At the r²SCAN level, LiMgN [P4/nmm] shows an electronic dielectric constant of 5.08, a min ω_opt(Γ) of 230 cm⁻¹, a maximum phonon frequency ω_max at Γ (with NAC) of 682 cm⁻¹, a wavenumber of the lowest infrared-active vibration of 230 cm⁻¹ and a static birefringence of 1.13.

According to PBE+D3(BJ), ZnTe ((001) in-plane biaxial strain of +1.6%, no out-of-plane cell relaxation) (remark: without LO-TO splitting) has a maximum zone-center phonon frequency (no LO-TO splitting) of 191 cm⁻¹. As measured, unstrained ZnTe (zinc blende, F-43m) has a highest zone-centre phonon of 177 cm⁻¹ (single crystal, 300 K, off-resonance Raman).

According to PBEsol, AuPd₂In [P3m1] has an average volume per atom of 17 Å³ per atom.

According to r²SCAN, Li25Lu6Ir5 [P4/mmm] has a mean interband contribution to Im ε between 800 and 2500 nm of 15.5, a volume-normalized absorption cross-section of a small spherical particle in water, averaged over λ = 700–1350 nm of 2.9 μm² per μm³ and a volume-normalized absorption cross-section of a small spherical particle in water, averaged over λ = 400–700 nm of 68.9 μm² per μm³.